formula & symmetry & system & measured & functional & remark & computed electronic band gap [eV] \\
\hline
O7 Pb1 Ti3 & #11 & -1% axial strain in the [100] direction & - & HSEsol & - & 3.21 \\
F9 Mn1 Ti2 & #164 & - & - & LDA & - & 0.00 \\
As7 In8 Sb1 & #115 & - & - & HSE06 & - & 0.28 \\
Sr2PdP & P21/m & - & - & r2SCAN+rVV10 & - & 0.00 \\
La2Si3O9 & C2/c & - & - & HSE06 & - & 6.87 \\
Fr1 Sb1 Sn1 Te3 & #11 & - & - & r2SCAN+rVV10 & - & 0.88 \\
Cd2 Hg2 Se5 Zn1 & #119 & - & - & HSE06 with spin-orbit coupling & - & 0.66 \\
Al2 Ga3 La3 O14 Sn1 & #150 & - & - & HSE06 & - & 5.54 \\
O2 Rb1 Tm1 & #166 & - & - & HSE06 & 4f levels left out & 5.16 \\
Li4 O6 Sn1 Ti1 & #5 & - & - & HSE06 & - & 4.95 \\
Br6 Fr2 K1 Pu1 & #225 & - & - & r2SCAN+rVV10 & - & 1.13 \\
Cu1 P8 Si1 Sn3 Zn3 & #5 & - & - & WC & - & 0.00 \\
C2 N4 Si1 & #224 & - & - & HSE06 & - & 5.57 \\
Ga2 S2 Se3 & #8 & - & - & mBEEF & - & 1.37 \\
VSnPtSe6 & Cm & - & - & r2SCAN+D3(BJ) & - & 0.00 \\
AgBiMo2O8 & I-4 & - & - & HSE06 & - & 3.44 \\
Hg4 S2 Se3 Zn1 & #119 & - & - & LDA & - & 0.00 \\
PuPO & Cmcm & - & - & r2SCAN & - & 0.00 \\
F2 Fe1 N1 & #12 & - & - & r2SCAN+U+rVV10 & - & 3.34 \\
Ga1 O4 P1 & #20 & - & Ga1 O4 P1 (P3121): band gap 7.1 eV & HSE06 & - & 6.63 \\
VPt & P4/mmm & -2% uniaxial strain along [001] & - & PBEsol+DMFT & - & 0.00 \\
SrCuZnGa & R3m & - & - & HSE06 & - & 0.00 \\
Rb2Sr2Ca5 & P4/nmm & - & - & HSE06 & - & 0.00 \\
Hf2CrMn & Fm-3m & - & - & SCAN & - & 0.00 \\
C4H14MgN2O10P2 & P21 & - & - & r2SCAN+rVV10 & - & 4.38 \\
KSbSe2 & P-1 & - & - & r2SCAN+D4 & - & 1.71 \\
Sr2CuIrIn4 & Amm2 & - & - & HSEsol & - & 0.00 \\
Ru3Co3Ni & I4mm & -1.5% biaxial strain in the (001) plane & - & r2SCAN & - & 0.00 \\
Br1 Cl1 O2 Pb2 Zn1 & #8 & - & - & r2SCAN+rVV10 & - & 2.75 \\
Bi6 Cu3 I1 S10 & #62 & - & - & PBEsol & - & 0.54 \\
Ga4 Ge6 Os8 Sn3 & #15 & - & - & HSE06 & - & 0.92 \\
Tl3AtF2 & P21/m & - & - & HSE06 & - & 2.76 \\